Calculated properties

* Al$_2$SiTe (I$\bar{4}$2d), V$_{\mathrm{Al}}$: r²SCAN+rVV10 with HSE06 band edges E$_{ZPL}$ (electron capture, initial charge +1) 0.89 eV, relaxation energy for electron capture in charge state +1 0.62 eV, mean phonon energy ħω for electron capture at q = +1 9 meV, lower bound on the Huang–Rhys factor S for electron capture in charge state +1 66.4, classical barrier height E$_b$ for radiationless electron capture at defect charge +1 0.03 eV
* Zr2NiIr (Pmn21): r²SCAN B$_0$ 163 GPa
* Cu10Sn3 (P63/m): r²SCAN N(E$_F$) with SOC 0.22 per eV per atom
* ZnInGaO4 (R3m), Sb on Zn's site: HSE06 E(3+/+) - E$_{VBM}$ 2.31 eV, E$_{CBM}$ - E(3+/+) 0.72 eV
* BaMg$_2$RhGa (P4/mmm): r²SCAN per-atom electron population of the occupied Ba(5p) states 6.0, occupied Ba 5p band center relative to the Fermi level -14.17 eV, per-atom electron population of the occupied Rh(4d) states 8.8, occupied Rh 4d band center relative to the Fermi level -2.59 eV, per-atom electron population of the occupied Ga(4s) states 1.5, occupied Ga 4s band center relative to the Fermi level -6.07 eV
* LaRuRhAs$_2$ (I$\bar{4}$m2): PET-MAD-S 1.6 (machine-learned potential) minimum optical phonon frequency ω$_{min}$ at the Γ point (imaginary modes negative) 78.00 cm^-1
* Sr$_2$Au$_3$Sn (Pmm2): r²SCAN ħω_p (intraband, unscreened) 4.25 eV, minimum unscreened plasma energy over polarizations 3.90 eV, lowest plasmon energy ħω_pl 11.15 eV, quasi-static Q$_{LSPR}$ (−ε$_1$/ε$_2$) at 633 nm 0.10, solar absorptance of an opaque sample 42 %
* La$_2$Ce$_3$YN$_6$ (C2/m): r²SCAN La 5d contribution to N(E$_F$) in states per eV per La atom 0.33, La 4f contribution to N(E$_F$) in states per eV per La atom 0.031, Ce 5d contribution to N(E$_F$) in states per eV per Ce atom 0.18, Ce 4f contribution to N(E$_F$) in states per eV per Ce atom 1.66, Y 4d contribution to N(E$_F$) in states per eV per Y atom 0.22, N 2p contribution to N(E$_F$) in states per eV per N atom 0.029
* H$_4$PbNCl$_3$ (R3): GW (G₀W₀@PBE) calculated energy band gap 4.33 eV
* Sr$_6$Zn$_5$Ga (Cmmm): r²SCAN mean atomic volume 29.3 Å^3/atom
* Rb4IrO4 (C2/m): MACE-MPA-0+D3(BJ) (machine-learned potential) polycrystalline shear modulus in the Voigt-Reuss-Hill approximation 15.71 GPa, VRH Young's modulus 40.47 GPa, Poisson's ratio (Voigt–Reuss–Hill average) 0.288, isotropic aggregate V$_P$ 3.201 km/s, transverse wave speed c$_T$ in a polycrystalline solid 1.747 km/s, elastic Debye temperature θ$_D$ 208.8 K
* GeS2 (P-42c), start: r²SCAN: derived from DFT (r²SCAN) energy gap E$_g$ of the r²SCAN calculation used as input to G₀W₀ 3.09 eV
* SrRhZn$_2$ (Cmcm): r²SCAN Sr 4d contribution to N(E$_F$) in states per eV per Sr atom 0.52, Rh 4d contribution to N(E$_F$) in states per eV per Rh atom 0.50, Zn 3d contribution to N(E$_F$) in states per eV per Zn atom 0.012
* C$_{10}$H$_9$Cl$_2$N$_3$O$_5$ (P$\bar{1}$): r²SCAN+rVV10 m$_h$* along [110] 3.7 m_e, effective mass of holes at an angle of 20° to [1$\bar{1}$0] 29 m_e
* Li$_2$PdH$_2$ (I4/mmm): r²SCAN shear modulus μ 33 GPa, Young's modulus E 80 GPa
* HfTi2Cr3Ge3 (Amm2): PBEsol mass per unit volume 8.20 g/cm3, energy above the convex hull of competing phases 110 meV atom⁻¹, density of states at the Fermi level 0.71 per eV per atom
* UPtIn (P$\bar{6}$2m): r²SCAN (remark: metallic, and in good metals electrons carry most of the heat) Pugh's ductility index (B/G) 2.59, longitudinal acoustic velocity 3.51 km/s, v$_t$ 1.77 km/s, average acoustic velocity 1.99 km/s, Debye temperature 210 K, minimum lattice thermal conductivity 0.50 W/mK
* LiB13C2 (Imma): r²SCAN mass-specific isochoric heat capacity at 298 K 1.04 J g⁻¹ K⁻¹
* CsKSiOS$_2$ (P$\bar{1}$): r²SCAN+rVV10 shifted to the HSE06 gap n(589 nm) at 38° from the a axis 1.78, n(589 nm) at 45° from c 1.82, refractive index at 589 nm in a direction 44° from the b axis 1.94
* CaCrO(AsO4) (P212121): r²SCAN+U formation enthalpy -2.30 eV per atom
* Fe$_4$Zn (Fmmm): r²SCAN reflectance (λ = 450 nm) 50 %, reflectance (λ = 550 nm) 54 %, reflectance (λ = 633 nm) 59 %, reflectance (λ = 650 nm) 59 %
* Hf$_2$PtSe$_4$Te$_2$ (P3m1): rVV10 minimum optical phonon frequency ω$_{min}$ at the Γ point (imaginary modes negative) 18.39 cm^-1
* NbS$_4$ (C2/c), at 600 kelvin: r²SCAN+rVV10 cubic-to-harmonic force ratio in percent at classical thermal displacements 22, percentage contribution of four-phonon processes to the scattering of heat-carrying phonons 20, wave-like tunneling share of κ$_L$ in percent 8
* Rb$_2$NaMnF$_6$ (I4/mmm): r²SCAN + spin-orbit coupling MCA constant 0.79 MJ/m³, MCA energy 0.74 meV per magnetic atom, μ₀H_a 6.4 T, κ (magnetic hardness) 3.21, theoretical maximum energy product 19 kJ/m³, magnetization due to electron spin 0.31 T
* Rb$_2$Pb$_4$O$_7$ (010) (P$\bar{1}$), outermost layer Rb$_2$PbO$_2$, subsurface O, from the bulk band edges: r²SCAN surface ionization potential 4.44 eV
* beta-pentalithium aluminate: r²SCAN mean atomic volume 9.2 Å^3/atom [expt.: volume = 9.36 Å³/atom (diffraction)]
* RbMgSbSe$_3$ (P2$_1$/m): r²SCAN+rVV10 energy above the convex hull 44 meV atom⁻¹, E$_{coh}$ 3.25 eV per atom, mass per unit volume 4.09 g/cm3, ΔE$_f$ with SOC -0.988 eV per atom
* La$_5$AgSn$_3$ (P6$_3$/mcm), 119Sn Mössbauer spectrum: r²SCAN tin isomer shift referenced to SnO$_2$ or CaSnO$_3$ 1.89 mm/s, electric quadrupole splitting at the tin nucleus -0.48 mm/s, EFG tensor eigenvalue V$_{zz}$ for Sn 5.48 ×10²¹ V/m², quadrupole asymmetry parameter for tin 0.57
* Cs2SrH2F2 (I4/mmm): r²SCAN+rVV10 m$_e$* (∥ ab) 0.55 m_e, electron effective mass along the c axis 0.65 m_e
* α-potassium nitrate (Pnma), n-type conduction: r²SCAN + spin-orbit coupling S (300 K, doping 1e+18 cm⁻³) -591 μV/K, S (300 K, doping 1e+19 cm⁻³) -393 μV/K, S (300 K, doping 1e+20 cm⁻³) -204 μV/K, S (300 K, doping 1e+21 cm⁻³) -65 μV/K
* Ba$_2$HgSbO$_6$ (Fm$\bar{3}$m): r²SCAN mean atomic volume 14.9 Å^3/atom
* BiRu$_2$O$_7$ (I2$_1$2$_1$2$_1$): r²SCAN+DMFT at 600 K percentage of magnetic-ion-derived states at the poorer edge of the DMFT gap E$_g$, reported as 0 if E$_g$ is zero or set by a wide band 0.00 %